Computed values

Calculations on LiAu2Ga4 in R-3m with a learned potential, at 300 K with vibrations, on a structure that the potential relaxed and DFT didn't yield a V(300 K) from an ML potential including phonons of 17.04 Å³/atom.
Calculations on AlBaGeH in #156 with PET-MAD-S 1.6 (machine-learned potential) yield a wavenumber of the lowest-lying optical phonon at the Brillouin zone centre (negative if imaginary) of 110.4 cm-1.
Calculations on F6FeMg2 in #225 with DFT-r2SCAN yield a V/N of 11 Å³/atom.
Calculations on CuLiP2Th in #62 with DFT (LDA) yield a V/N of 17 Å³/atom.
Calculations on BBeZr in #187 with DFT-PBEsol yield an Allen–Dynes logarithmic average frequency of 36.6 meV, an intrinsic London penetration depth of 43 nm, a coherence length ξ of the defect-free superconductor of 1189 nm and a product λ⟨ω²⟩ of EPC constant and mean square phonon frequency of 852 meV².
Calculations on ZrNCl (zirconium chloronitride) in #166 (at a pressure of 4.5 GPa) with optB88-vdW yield a V/N of 16 Å³/atom. When ZrNCl (R-3m) at ambient pressure is measured, the volume is 17.29 Å³/atom (diffraction).
Calculations on alpha-tungsten monocarbide with DFT-PBE yield a density of states N(E) averaged over approximately E_F ± 0.2 eV of 0.144 states/eV per atom, an orientationally averaged unscreened plasma frequency of 3.152 eV, a Drude ħω_p (ab-plane component) of 3.176 eV, a c-axis Drude plasma frequency of 3.105 eV, a ρ × λ (directional average) of 26.50 10⁻¹⁶ Ω m² and an in-plane ρλ product of 25.17 10⁻¹⁶ Ω m².
Calculations on CoNi5Rh in Cm with DFT-r2SCAN yield a mass per unit volume of 9.70 g/cm3, an energy above the convex hull of competing phases of 4 meV/atom, an E_coh of 4.78 eV atom⁻¹ and a DOS at E_F of 0.90 per eV per atom.
Calculations on FeO2 (iron dioxide) in #146 with DFT-r2SCAN yield a net magnetic moment μ of 0.0 μ_B/atom.
Calculations on Li3MgSb3Zn2 in #44 with DFT-HSE06 yield a calculated direct gap E_g^dir of 1.62 eV.
With r2SCAN+rVV10, we obtain for Na2CaHg in P4mm a bandwidth of hyperbolic dispersion of 0.00 eV, a C* (CIE L*C*h) of 8, a CIE L* of 92, a colour coordinate a* of -1, a yellowness (b*) of 8 and a minimum plasma frequency over polarization directions of 4.27 eV.
With DFT (LDA), we obtain for CdI2-type stannic selenide (remark: doubtful: the gap is so narrow that the bands may be crossed or inverted) a calculated direct gap E_g,dir of 0.663 eV. Experimentally, it has a smallest direct gap of 1.62 eV (CdI2 type (C6), direct transition, optical absorption).
With DFT-r2SCAN, we obtain for ThCo2Ni3 in P6/mmm a mass per unit volume of 10.43 g/cm3, an energy above the convex hull of competing phases of 19 meV/atom, an E_coh of 5.13 eV atom⁻¹ and a DOS at E_F of 0.70 per eV per atom.
Calculations on SrCo2Ge2 in I4/mmm with DFT-r2SCAN yield a G of 59 GPa.
Calculations on MoP (molybdenum monophosphide) in #187 with DFT-PBEsol yield an in-plane ρλ product of 12.43 10⁻¹⁶ Ω m² and a ρλ product along [001] of 8.893 10⁻¹⁶ Ω m².
With DFT-r2SCAN, we obtain for o'-phosphoric anhydride a net magnetic moment μ of 0.0 μ_B/atom.
With DFT-r2SCAN, we obtain for Ba2FN in #166 a formation energy of -2.0 eV atom⁻¹.
Calculations on D019 Cd3Mg with DFT-r2SCAN yield a calculated energy band gap of 0.0 eV. Experimentally, it has a band gap of 0 eV (DO_19, a metal, no gap).
Calculations on Rb2PbO3 in Cmc21 with r2SCAN+rVV10 yield a mass per unit volume of 5.91 g/cm3, an energy above the convex hull of competing phases of -43 meV/atom and an E_coh of 3.62 eV atom⁻¹. When Rb2PbO3 (Pnma) is measured, the density is 5.69 g/cm³ (directly measured, not X-ray density).
Calculations on CsLiO4Y2 in #160 with DFT-r2SCAN yield a calculated direct gap E_g^dir of 3.80 eV.
Calculations on C4CaHg in #191 with DFT-r2SCAN yield a V/N of 14 Å³/atom.
With DFT-HSE06, we obtain for Pb2CdSTe2 in P-3m1 a calculated direct gap E_g,dir of 1.182 eV.
Calculations on MgMoTeO6 in P21212 with DFT-HSE06 yield a calculated direct gap E_g^dir of 4.28 eV.
Calculations on Cu2O in Pn-3m (-1% biaxial strain in the (001) plane) with LDA (VWN) yield an effective mass of electrons of 0.95 m₀. When unstrained Cu2O (cuprite, Pn-3m) is measured, the electron mass is 0.99 m_e (polaron mass, uncorrected).